{"compound": "cubic Zr3Ni3Sb4", "space_group": "I-43d, No. 220", "observed": "thermal conductivity 4.3 W/(m K) (polycrystal, 295 K, measured total thermal conductivity)", "method": "hybrid DFT (HSE06)", "lattice thermal conductivity along a at 300 K by the Boltzmann equation in HSE06 [W/(m K)]": 4.52, "lattice thermal conductivity along b at 300 K by the Boltzmann equation in HSE06 [W/(m K)]": 4.52, "lattice thermal conductivity along c at 300 K by the Boltzmann equation in HSE06 [W/(m K)]": 4.52, "free path beyond which half of the heat is carried at 300 K by the Boltzmann equation in HSE06 [nm]": 35.5, "mean lattice thermal conductivity with one isotope of each element at 300 K by the Boltzmann equation in HSE06 [W/(m K)]": 4.83, "share of the heat-carrying phonons' scattering that is by four-phonon collisions at 300 K by the Boltzmann equation in HSE06 [%]": 4.3}
{"compound": "monoclinic SnV2O6", "space_group": "C2/m, No. 12", "method": "hybrid DFT (HSE06)", "remark": "without scattering by spins, k-mesh untested", "lattice thermal conductivity along a at 300 K by the Boltzmann equation in HSE06 [W/(m K)]": 16.82, "lattice thermal conductivity along b at 300 K by the Boltzmann equation in HSE06 [W/(m K)]": 11.88, "lattice thermal conductivity along c at 300 K by the Boltzmann equation in HSE06 [W/(m K)]": 12.01, "mean lattice thermal conductivity with one isotope of each element at 300 K by the Boltzmann equation in HSE06 [W/(m K)]": 13.70, "lattice thermal conductivity in its best direction at 300 K by the Boltzmann equation in HSE06 [W/(m K)]": 16.82}